Computed values

r2SCAN + spin-orbit coupling predicts that Sr2MgAsP [Cmc21] has a S (undoped, 900 K) of -380 uV/K.
In experiments on unstrained Na (Im-3m), the volume is 39.49 Å³/atom (293 K, diffraction). MACE-MPA-0 (machine-learned potential) gives Na [Im-3m, cubic] (-2.25% biaxial strain in the (111) plane) an average volume per atom of 35.4 Å³/atom.
r2SCAN gives Sr2CaP2O8 [R-3m, rhombohedral] a formation energy per atom of -3.14 eV/atom.
HSE06 predicts that a pair made of In substituting for Hf and In substituting for Hf in baddeleyite-type HfO2 (remark: shallow levels aren't counted) has a highest stable charge state q_max of 0 e and a most negative stable charge state of -2 e.
r2SCAN+U+rVV10 predicts that CsMnTiBr6 [C2] has a CBM effective mass of 12.00 m_0.
r2SCAN gives IrBa3O5 [Pnma, orthorhombic] a density of 7.08 g/cm3, a ΔE vs. competing phases of 118 meV atom⁻¹ and a cohesive energy per atom of 5.22 eV/atom.
r2SCAN+D4 gives kawazulite (Bi2Te2Se) a sliding barrier ΔE_slide of 1.89 meV/Å^2 and a barrier height for layer gliding (at the higher-barrier gap where there are two) of 1.89 meV/Å^2.
PBEsol predicts that Mn3CdSe2Te2 [R3m, rhombohedral] (at 2 GPa) (remark: not the ground state) has an average volume per atom of 26.9 Å³/atom.
r2SCAN predicts that Pd2Co [I4/mmm, tetragonal] has a bandwidth of hyperbolic dispersion of 0.00 eV and an interband ε2 averaged over 800–2500 nm of 39.
r2SCAN predicts that chalcopyrite MgGeP2 has a bulk/shear modulus ratio of 2.04, a longitudinal sound velocity of 6.29 km/s, a speed of sound (transverse waves) of 3.42 km/s, an average elastic wave velocity vm of 3.82 km/s, a T_Debye of 406 K and a κ_min of 0.93 W m-1 K-1.
r2SCAN gives the (010) surface of Ga4Sc3 [Cmcm, orthorhombic] a surface energy γ of 1.21 J/m^2.
r2SCAN with HSE06 band edges gives Li substituting for Zn in spinel Al2ZnS4 an E(+/-) - E_VBM of 0.47 eV and an E_CBM - E(+/-) of 2.96 eV.
r2SCAN predicts that YCa [P4/nmm, tetragonal] has an average volume per atom of 38.0 Å³/atom.
HSE06 predicts that CdSb [Pbca, orthorhombic] has a K0 of 45 GPa.
r2SCAN gives Be on Ga's site next to S on N's site in wurtzite GaN [P63mc] a ΔE relative to the closest pair (lowest found, q = 0, d = 3.23 Å) of 0.83 eV, a ΔE relative to the closest pair (lowest found, q = 0, d = 3.73 Å) of 0.80 eV, a ΔE relative to the closest pair (lowest found, q = 0, d = 3.74 Å) of 0.78 eV and a ΔE relative to the closest pair (lowest found, q = 0, d = 4.54 Å) of 0.74 eV.
r2SCAN gives SrLa2PtO5 [P4/mbm] a formation energy per atom of -2.85 eV/atom.
r2SCAN+U gives Ce5Na3Cl18 [P-6, hexagonal] a saturation magnetization of 0.054 T.
PBEsol + spin-orbit coupling predicts that AsTe [Fm-3m] has a plasma frequency of 11.1 eV, a r.m.s. band velocity at the Fermi level of 1.54 ×10⁶ m/s, a logarithmic moment ωln of the Eliashberg function of 11 meV, a coupling-weighted RMS phonon energy of 12 meV, a λ⟨(ħω)²⟩ of 140 meV² and an energy below which phonons contribute 50% of the EPC constant λ of 12 meV.
HSE06 predicts that a slab model of the (10-10) surface of GaF3 (about 7 Å thick, with H for the outermost F) has a valence band maximum below the vacuum level of 9.90 eV.
r2SCAN predicts that SnB5O7F3 [Cmc2_1, orthorhombic] has an upper limit of the phonon spectrum of 1502 cm⁻¹, a highest LO phonon frequency at Γ of 1484 cm⁻¹, a mean phonon frequency of 605 cm⁻¹, a ΘD from the first moment of the phonon DOS of 1161 K, a max. phononic bandgap width of 88 cm⁻¹ and a zero-point energy (ZPE) of 112.5 meV atom⁻¹.
r2SCAN+rVV10 gives TaBa2N3 [C2/c, monoclinic] a K0 of 70 GPa.
r2SCAN predicts that Ti4Rh5Zn [P4/mmm] has an average QTAIM atomic volume of Ti of 9.3 Å3, an average QTAIM atomic volume of Rh of 19.1 Å3 and an average QTAIM atomic volume of Zn of 11.6 Å3.
r2SCAN predicts that CuMg2Ge [P2_1/m, monoclinic] has a colour parameter L* of 80, an a* (CIELAB colour) of -1, a colour coordinate b* of -1 and a C*ab of 1.
PET-OMat-S (machine-learned potential) predicts that Cu5S2SeTe2 [R3m, rhombohedral] has a lowest Γ-point phonon frequency excluding acoustic modes (imaginary reported as negative) of 27.47 cm⁻¹.
r2SCAN gives Pa4Li3KS12 [Im-3, cubic] an average QTAIM atomic volume of K of 20.6 Å3, an average QTAIM atomic volume of Li of 4.4 Å3, an average QTAIM atomic volume of Pa of 18.8 Å3 and an average QTAIM atomic volume of S of 31.5 Å3.
PET-OMat-S (machine-learned potential) gives CuInBaTe2Se [Cmc2_1, orthorhombic] a K0 of 31 GPa.
GW (G0W0@r2SCAN) gives SrIr2P2 [P3221] a theoretical energy gap of 0.48 eV.
HSE06 gives the (11-1) surface of CaMg5Se6 [C2/m] (ending in Se over 2 Mg, from the bulk band edges) a valence band maximum below the vacuum level of 6.61 eV.
HLE17 gives ordered Sn0.75Ge0.25O2 [P-4m2, tetragonal] a theoretical energy gap of 1.43 eV.
r2SCAN+rVV10 gives Au2SeBr6 [C2/c] a n(Au 5d) per atom summed over filled states of 9.7, a gold 5d band centre (filled states only, valence band top at zero) of -2.46 eV, a n(Se 4p) per atom summed over filled states of 3.2, a n(Br 4p) per atom summed over filled states of 5.2 and a bromine 4p band centre (filled states only, valence band top at zero) of -2.72 eV.
r2SCAN gives In8CoHo2 [P4/mmm, tetragonal] a modulus of rigidity of 36.2 GPa, a Young modulus of 92.1 GPa, a transverse contraction ratio of 0.27, a density of 8.72 g/cm3, a modulus of hydrostatic compression of 67.0 GPa and an A^U of 0.08.
r2SCAN predicts that CaYPd4Sn2 [P-6m2] has a n(Y 4d) per atom summed over filled states of 1.9, a band center ε_4d − EF of occupied Y states of -2.61 eV, a n(Pd 4d) per atom summed over filled states of 9.4, a band center ε_4d − EF of occupied Pd states of -3.15 eV, a n(Sn 5s) per atom summed over filled states of 1.4 and a band center ε_5s − EF of occupied Sn states of -7.78 eV.